Simulation summary

[BLYP] WCoCu [P3_112]: theoretical band gap = 0.00 eV
[DFT-LDA] rock-salt RbH [Fm-3m]: theoretical band gap = 2.42 eV [experimental value: optical gap = 4.91 eV (at an unstated temperature, by optical transmission)]
[HSE06 hybrid DFT] Sc2MgO4 [R3m]: theoretical band gap = 4.61 eV
[HSE06@PBE] zinc-blende GaAs [F-43m]: theoretical band gap = 0.78 eV [experimental value: band gap = 1.42 eV (cubic, direct)]
[HSE06 hybrid DFT] YAgS2 [I4_1/amd]: theoretical band gap = 1.67 eV
[r²SCAN+U] B1 CeAs: theoretical band gap = 0.11 eV
[HSE06 hybrid DFT] glaserite-type Tl2MoO4 [P-3m1]: theoretical band gap = 3.83 eV
[DD-r²SCANH with spin-orbit coupling] Tl8Si3Te3Se7 [P1]: theoretical band gap = 1.32 eV
[DFT (PBE)] Na5SnSb4 [P4/m]: theoretical band gap = 0.00 eV
[HSE06 hybrid DFT] RbCuH2 [Fd-3m]: theoretical band gap = 3.63 eV
[HSE06 hybrid DFT] SrZn2As2 [P-3m1]: theoretical band gap = 1.11 eV
[HSE06@PBE] wurtzite ZnO [P63mc], -0.75% biaxial strain in the (0001) plane: theoretical band gap = 2.58 eV [experimental value: unstrained ZnO (wurtzite, P63mc): band gap = 3.35 eV (300 K, direct)]
[HSE06 hybrid DFT] Cs2TlAsTe [C2/m]: theoretical band gap = 1.51 eV
[GW (G0W0 from PBEsol)] LaOCl [P4/nmm]: theoretical band gap = 6.54 eV
[HSE06 hybrid DFT] CsVO3 [Pbcm]: theoretical band gap = 4.71 eV [experimental value: optical gap = 3.4 eV (approximate absorption edge)]
[r2SCAN meta-GGA] Li4TiB4 [P-3m1]: theoretical band gap = 0.00 eV
[r²SCANh] KAuO2 [Pmmm]: theoretical band gap = 2.51 eV
[HSE06 hybrid DFT] SrCaNF [R3m]: theoretical band gap = 2.85 eV
[HSE06 hybrid DFT] NaAlSiO4 [I-4]: theoretical band gap = 6.75 eV
[HSE06 hybrid DFT] post-aragonite CaCO3: theoretical band gap = 6.33 eV
[DFT (PBE)] SmPd2O4 [I41/a] (remark: 4f levels left out): theoretical band gap = 0.00 eV
[DD-r²SCANH with spin-orbit coupling] pyrite-type MgTe2 [Pa-3]: theoretical band gap = 1.85 eV
[r2SCAN meta-GGA] RhGa3 [P42/mnm]: theoretical band gap = 0.00 eV
[HSE06@PBE] In4Al2P5Sb [Pm], -4.5% [001] uniaxial strain, lateral dimensions fixed: theoretical band gap = 1.25 eV